| Formula | Symmetry | Case | Functional | Computed energy gap [eV] | experiment |
|---|---|---|---|---|---|
| Li3AgCl3Br | I4mm | (100) surface, 5.2 Å film | HSE03 | 4.47 | - |
| 3R-molybdenum ditelluride | - | - | DFT-HSE06 | 1.16 | MoTe2 (2H, P63/mmc): band gap = 0.88 eV (300 K, infrared measurement at ambient conditions) |
| cubic Ba2BiTaO6 | Fm-3m | - | DFT-HSE06 | 3.71 | Ba2BiTaO6 (R-3): band gap = 3.2 eV (film, 40 nm, optical absorption) |
| NaHfReH6 | P3m1, #156 | - | DFT-HSE06 | 2.28 | - |
| Ba2NiRhO6 | R-3m, #166 | - | r2SCAN+U | 0.18 | - |
| cesium hexafluorohafnate | P-3m1, #164 | - | DFT-HSE06 | 9.68 | - |
| low cristobalite (silica) | - | - | HSE06@PBE | 7.41 | SiO2 (hexagonal, P3121): band gap = 8.9 eV (direct) |
| Na2Cd2TeO6 | C2/m | - | r2SCAN+rVV10 | 2.10 | - |
| Na2LiSe3 | Pm, #6 | no spin | DFT-HSE06 | 0.73 | - |
| Sn2AlTaO6 | P4/mmm | - | DFT-PBE | 1.28 | - |
| aluminum hydride | R-3c, #167 | at 20 GPa | GLLB-SC | 5.27 | AlH3 (R-3c) at ambient pressure: optical gap = 3.72 eV (powder, UV-vis diffuse reflectance absorption edge) |
| YScP2O8 | I-4m2, #119 | - | TASK | 5.51 | - |